Computed values

When MgVO₂ (P3̄m1, #164) is calculated with r2SCAN+rVV10, the net magnetic moment μ is 0.00 μB per atom.
When TiSCl (I4̄m2, #119) is calculated with r2SCAN, the theoretical minimum direct band gap is 0.13 eV.
When WTaCSi (P3m1) (on the lattice of WMoCSi) is calculated with PBE, the theoretical bandgap is 0.00 eV.
When Be in 15 nm of Ga22In14N36 is calculated with VASP (HSE06 on PBE+U geometries), the trap level above the valence band edge is 0.8458 eV, the electron capture barrier is 0.129 eV and the base-10 logarithm of the SRH lifetime τ_SRH is -9.08 s.
We ran PBEsol on La₂URu₃ (P6₃/mmc, #194) and found that its current spin polarization (I_maj − I_min)/(I_maj + I_min) is 0.0 %.
We ran PBE+D3(BJ) on a two-dimensional (2D) nanosheet of HfSSe (P3m1, #156) (2 layers) and found that its cleavage energy Ecl is 0.43 J m⁻².
We ran r2SCAN on BeRh₂O₄ (Fd3̄m, #227) and found that its net magnetic moment μ is 0.00 μB per atom.
We ran r2SCAN+rVV10 on a two-dimensional (2D) nanosheet of BiSb₃S₆ and found that its theoretical bandgap is 1.10 eV.
When Na8SO3 (Pm-3m) is calculated with PBEsol, the crystal density is 2.238 g/cm3, the ⟨dNN⟩ is 2.490 Å, the a is 5.808 Å, the O–neighbour distance averaged over the 8 closest atoms is 2.476 Å and the S–neighbour distance averaged over the 8 closest atoms is 2.639 Å.
When a two-dimensional (2D) nanosheet of SnSSe (C2/m, #12) (1 layer) is calculated with PBE+D3(BJ), the cleavage energy Ecl is 0.33 J m⁻².
When KNiO2 (C2/m) is calculated with r2SCAN+U, the crystal density is 4.56 g/cm3.
When HfNb₂C₃ (P3̄m1, #164) is calculated with PBEsol, the volume is 11.4 A^3/atom.
When fluorite-type CoSi₂ (Fm3̄m, #225) (-1% uniaxial strain along [110]) is calculated with PET-MAD-S 1.6 (machine-learned potential), the elastic strain energy is 0.598 meV atom⁻¹ and the uniaxial stress (tension positive) is -1.532 GPa.
When YCdIn₂ (P4/mmm, #123) is calculated with r2SCAN, the ΔHf is -0.50 eV atom⁻¹.
When Rb₂PoBr₆ (P4₂/m, #84) is calculated with HSE06, the theoretical bandgap is 3.87 eV.
We ran PBE on Zr6GaSn (P-6m2) (-3% biaxial strain in the (0001) plane, other dimensions held) (remark: doubtful: the average over energy may be far from the value at the Fermi level itself, and can even change the other way) and found that its D(E) averaged from about 0.2 eV below to about 0.2 eV above EF is 0.606 states/eV per atom.
We ran PBEsol on InGa₂AlAs₄ (I4̄2m, #121) and found that its volume is 24.0 A^3/atom.
When a neutral oxygen interstitial defect (Oᵢ) in simple cubic Ge (32-atom cell, from the pure elements) is calculated with PBE (remark: doubtful), the ΔEf is 0.58 eV.
When PdBr₂F (C2, #5) is calculated with r2SCAN+rVV10, the crystal density is 4.96 g/cm3, the decomposition energy (negative if stable) is 65 meV atom⁻¹ and the E_coh is 2.74 eV atom⁻¹.
We ran HSE06@PBE on Mg₂Zn₂SeTe₃ (Fmm2, #42) (-1.5% uniaxial strain along [100]) and found that its theoretical bandgap is 2.26 eV.
When α-quartz SiO₂ (P3₂21, #154) is calculated with r2SCAN0, the theoretical minimum direct band gap is 9.32 eV, the crystal density is 2.65 g/cm3 and the decomposition energy (negative if stable) is -397 meV atom⁻¹. Experiment gives it a density of 2.651 g/cm³ (β-quartz (low-temperature, trigonal), single crystal, 293 K). Experiment gives SiO2 (P42/mnm) an optical gap of 8.75 eV (single crystal, 290 K, optical absorption threshold).
When Ta₂ICl (P6̄, #174) is calculated with r2SCAN+rVV10, the ΔHf is -0.35 eV atom⁻¹.
We ran r2SCAN on In₃AlO₆ (R3, #146) and found that its crystal density is 6.73 g/cm3, its decomposition energy (negative if stable) is 61 meV atom⁻¹ and its E_coh is 4.94 eV atom⁻¹.
When VBO₄ (I4₁/amd, #141) is calculated with a learned potential, quasi-harmonic to first order, on a structure that the potential relaxed and DFT didn't, the average linear thermal expansion coefficient at 300 K (machine-learning potential) is 4.0 10⁻⁶/K, the average linear CTE (300–1000 K, MLIP) is 6.0 10⁻⁶/K, the Grüneisen γ (300 K, ML potential) is 1.05, the αV KT (300 K, ML potential) is 3.20 MPa/K, the lattice thermal expansion coefficient (1/a)(da/dT) at 300 K with an ML potential is 4.6 10⁻⁶/K and the αb (300 K, MLIP) is 4.6 10⁻⁶/K.
We ran r2SCAN on tetragonal LaVO₄ and found that its mean surface energy of the equilibrium morphology is 0.65 J m⁻², its Wulff area fraction of the main facet family is 69 %, its ECS flatness is 1, its equilibrium crystal shape (ECS) elongation is 1.88, its sphericity Ψ of the equilibrium particle shape is 0.83 and its formation energy of a 5 nm nanoparticle is -3.197 eV atom⁻¹.
When SrHg3F8 (Pm-3m) is calculated with PBE0, the theoretical minimum direct band gap is 4.41 eV, the crystal density is 7.86 g/cm3 and the decomposition energy (negative if stable) is 6 meV atom⁻¹.
We ran r2SCAN+U+rVV10 on Mn₃TeCl₄ (R3̄m, #166) (remark: the magnetic order is undecided) and found that its max. atomic moment is 4.54 μB, its Js is 0.31 T and its ferromagnetic stabilization energy relative to the lowest competing magnetic order is -31 meV per magnetic atom.
We ran PBE on ZnMn₂FeF₈ (Immm, #71) and found that its ΔHf is -2.21 eV atom⁻¹.
We ran linear response in PBEsol on RhBe (Pm-3m) and found that its λep is 0.36.
When double perovskite Ba2MgWO6 (Fm-3m) is calculated with DD-r2SCANH with spin-orbit coupling, the DD-r2SCANH minimum direct gap minus fundamental gap is 0.06 eV.
When CsCd₄Sb₃ (R3̄m, #166) is calculated with r2SCAN+rVV10, the K0 is 33 GPa.
We ran PET-OMat-S (machine-learned potential) on InBPSb (R3m, #160) and found that its Voigt–Reuss–Hill shear modulus is 42.04 GPa, its Young's modulus E in the Hill approximation is 104.6 GPa, its stiffness matrix element C11 is 127.2 GPa, its stiffness matrix element C12 is 34.62 GPa, its stiffness matrix element C13 is 33.29 GPa and its stiffness matrix element C33 is 158.2 GPa.